Benchmark for LiEuPSe4 (Ama2)

Band gap. Calculations give 2.49 eV with PBE0, 0.13 eV with r2SCAN+D3, 0.13 eV with r2SCAN+D4, 1.37 eV with hybrid DFT (HSE06), 0.06 eV with optB86b-vdW, 0.12 eV with r2SCAN+rVV10, 0.79 eV with r2SCANh, on the r2SCAN+rVV10 structure, 0.00 eV with DFT (LDA), 0.07 eV with DFT-PBE, 0.10 eV with DFT (r2SCAN), 1.60 eV with B3LYP, on the r2SCAN+rVV10 structure, 0.06 eV with rVV10, 0.07 eV with PBE+D3 and 0.06 eV with AM05. Measurements give 2.0 eV.